Calculated properties

Calculations on La6Au5Ge (#71) with r²SCAN yield an interband ε2 (0.5 eV) of 94, an interband ε2 (0.75 eV) of 54, an interband ε2 (1 eV) of 33, an interband ε2 (1.25 eV) of 27, an interband ε2 (1.5 eV) of 23 and an interband ε2 (2 eV) of 13.
Calculations on Ni2IrZn6 (#164) with r²SCAN yield a resistivity times mean free path along worst axis of 15.6 ×10⁻¹⁶ Ω m².
Calculations on KNaHgTe2 (#119) with WC yield a lowest optical phonon at the zone centre (negative if imaginary) of 57.25 cm⁻¹.
With r2SCAN+rVV10, we obtain for Ge2SiAs3 (#12) a volume of 23.4 Å³ per atom.
With r²SCAN, we obtain for a dilute Al solute in BaTiCuAs2 (#119) (remark: it replaces Ti; with a chemical potential of -1.73 eV for the replaced atom) a heat of solution from its element of -0.90 eV.
Calculations on NiCoCrO4 (#76) with HSE06 yield a computed band gap of 3.17 eV.
With AM05, we obtain for K2PdSe10 (#55) a lattice constant a of 8.461 Å, a lattice constant b of 16.605 Å and a lattice constant c of 11.264 Å.
With r²SCAN, we obtain for Zn2(SO3)(SO4) (P-1) an energy above hull of 99 meV/atom, a cohesive energy of 4.05 eV/atom and a density of 3.73 g/cm³.
With r2SCAN+rVV10, we obtain for MoPNSe3 (#6) a formation energy of -0.45 eV per atom.
Calculations on a F_Se center in AgZn2AlSe4 (#121) with HSE06 yield a transition level above valence band (+1/-1) of 2.04 eV and a transition level below conduction band (+1/-1) of 0.17 eV.
Calculations on an O_S center in BS2 (#14) (4e site at (0.24, 0.03, 0.27), most favorable growth conditions for the defect) with r2SCAN+rVV10 with HSE06 band edges yield a formation energy with Fermi level at valence band top (charge 0) of 0.50 eV and a formation energy with Fermi level at valence band top (charge -2) of 7.43 eV.
Calculations on the (100) facet of shcherbinaite (V2O5) (7.1 Å thin film) with HSEsol yield a computed smallest direct gap of 3.569 eV. In experiments on bulk V2O5 (Pmmn), the smallest direct gap is 2.3 eV (powder, diffuse reflectance).
With SevenNet-l3i5 (machine-learned potential), we obtain for La6Zn4AlSi (#139) a shear modulus (Hill average) of 16.96 GPa, a Young's modulus (Hill average) of 45.72 GPa, an elastic constant C11 of 83.54 GPa, an elastic constant C12 of 20.25 GPa, an elastic constant C13 of 45.93 GPa and an elastic constant C33 of 59.95 GPa.
Calculations on Cs2LiCrO4 (#9) with r2SCAN+U yield an energy above hull of 0.0 meV/atom and a density of 4.31 g/cm³.
With r2SCAN+rVV10 with HSE06 band edges, we obtain for PrN(100) covered by In(001) (remark: this method failed a lab check: a barrier's change between two metals on one substrate; 4f levels left out) an electron barrier of -0.434 eV and a hole barrier of 0.852 eV.
With HSE06, we obtain for the NdZnAsO(102) surface (#129) (top layer ZnO, then As, from the bulk band edges) (remark: 4f levels left out) a surface ionization energy of 4.25 eV.
Calculations on Hf2PtNiGe2 (R3m) (on the lattice of Ti2PtNiGe2) with CAM-B3LYP yield a computed band gap of 3.49 eV.
Calculations on AcScGa2O6 (R-3) with r2SCAN shifted to the HSE06 gap yield a refractive index at 589 nm (across c) of 1.89 and a refractive index at 589 nm (along c) of 1.90.
Calculations on a V_O center in Sr2Al2O5 (#46) (8c site (0.01, 0.75, 0.25), most favorable growth conditions for this defect) with r2SCAN with HSE06 band edges (remark: further charges may be stable) yield a formation energy with Fermi level in mid gap of -0.56 eV.
With PET-OMAD-S (machine-learned potential), we obtain for ordered CdSe0.5Te0.5 (#156) a lowest optical phonon at the zone centre (negative if imaginary) of 29.33 cm⁻¹.
With r2SCAN+rVV10, we obtain for ordered SnTe0.5Se0.5 (#160) a resistivity times mean free path along worst axis of 391 ×10⁻¹⁶ Ω m².
With r²SCAN, we obtain for CsCu3O2 (P-3m1) a gap slope with pressure of 57.5 meV/GPa, a computed gap slope with log volume of -1.15 eV, a computed least direct gap slope with log volume of -1.17 eV and a hydrostatic bulk modulus of 19.9 GPa.
With r2SCAN with HSE06 band edges, we obtain for an Y_Ba center in hexagonal perovskite BaNiO3 a transition level above valence band (+1/0) of 2.27 eV and a transition level below conduction band (+1/0) of 0.98 eV.
With r²SCAN, we obtain for Pt3HgIn2 (P4/mmm) (+3% biaxial strain in the (001) plane) a density of states within about 0.2 eV of the Fermi level of 0.414 states/eV per atom and a mean in-plane stress, positive in tension of 0.521 GPa.